tetragonal YTa2Si2 (I4/mmm) by r2SCAN meta-GGA => calculated band gap 0.00 eV
BaCa3(CO3)4 (R32) by r2SCAN meta-GGA => band gap pressure coefficient 29.8 meV/GPa, calculated dE_g/d ln V -2.15 eV, incompressibility K 71.9 GPa
monoclinic Ba2Bi2O2S3(0 1 0) surface (C2/m), Ba2Bi2O2S3-terminated, with Ba2Bi2O2S3 beneath, from the bulk band edges by HSE06 hybrid DFT => surface EA 2.37 eV
UIr (Cmcm) by r2SCAN meta-GGA => average volume per atom 21.2 Å^3/atom [experiment: UIr (P21): volume 20.57 Å³/atom (diffraction)]
orthorhombic CaTi2O4 (Pmmn) by r2SCAN+U => largest local moment 0.65 Bohr magnetons, net magnetization 0.00 T, energy change from FM to the most stable non-FM ordering -37 meV per magnetic atom
triclinic NbV5(PO4)6 (P1) by r2SCAN+U => enthalpy of formation -2.57 eV/atom
monoclinic Ca2Rh2Sn (C2/c) by r2SCAN meta-GGA => enthalpy of formation -0.66 eV/atom
CaxSr1−xSnO3 (x = 0.25) (Pnma), random alloy by HSE06 hybrid DFT => calculated SOC-corrected band gap 3.67 eV, calculated E_g^dir 3.74 eV, calculated band-gap bowing 0.15 eV
monoclinic La2Ir2Pt4Zn (C2/m) by DFT-LDA (remark: doubtful: it includes the strain energy of another functional's geometry) => enthalpy of formation -0.60 eV/atom
tetragonal Ba3Sn2(0 0 1) surface (P4_32_12), Ba-terminated, with Sn beneath, from the bulk band edges by HSE06 hybrid DFT => surface ionization potential 2.24 eV
tetragonal HfTiPdAg (P4mm) by r2SCAN meta-GGA => compression modulus 130 GPa
rhombohedral RbTlSe (R3m) by DFT (PBEsol) => C13 14.10 GPa, C33 24.02 GPa, C44 10.74 GPa, isotropic Poisson ratio (VRH) 0.309, longitudinal sound speed in the polycrystalline material 2.128 km s⁻¹, transverse wave speed c_T in a polycrystalline solid 1.119 km s⁻¹